Simulation summary

When ordered Mg0.75Zn0.25O in Cm is calculated with PBEsol, the orientation-averaged linear thermal expansion coefficient αL(300 K) is 4.532 ppm/K, the Grüneisen parameter at room temperature is 0.642, the isobaric heat capacity at room temperature is 37.54 J/(mol K) and the entropy S at T = 298.15 K is 33.98 J/(mol K).
When Pt in Fm-3m (at 2.5 GPa) is calculated with PBEsol, the orientation-averaged linear thermal expansion coefficient αL(300 K) is 7.844 ppm/K, the Grüneisen parameter at room temperature is 2.535, the isobaric heat capacity at room temperature is 25.70 J/(mol K) and the entropy S at T = 298.15 K is 40.34 J/(mol K). As measured, Pt (Fm-3m) at ambient pressure has a linear thermal expansion coefficient of 9 10⁻⁶/K (at STP), a heat capacity of 25.9 J/(mol K) (298.15 K, evaluated compilation) and a standard entropy of 41.6 J/(mol K) (298.15 K, evaluated compilation). As measured, Pt (fcc, Fm-3m) at ambient pressure has a Grüneisen parameter of 2.54 (298 K, from expansion, compressibility and heat capacity).
We ran PET-OMAD-S (machine-learned potential) on YLu3Ni4Sb4 in P-43m and found that its orientation-averaged linear thermal expansion coefficient αL(300 K) is 11.97 ppm/K, its Grüneisen parameter at room temperature is 1.859, its isobaric heat capacity at room temperature is 292.8 J/(mol K) and its entropy S at T = 298.15 K is 439.0 J/(mol K).
When NbP in I41md is calculated with PBEsol, the orientation-averaged linear thermal expansion coefficient αL(300 K) is 5.224 ppm/K, the Grüneisen parameter at room temperature is 1.377, the isobaric heat capacity at room temperature is 42.76 J/(mol K) and the entropy S at T = 298.15 K is 42.12 J/(mol K).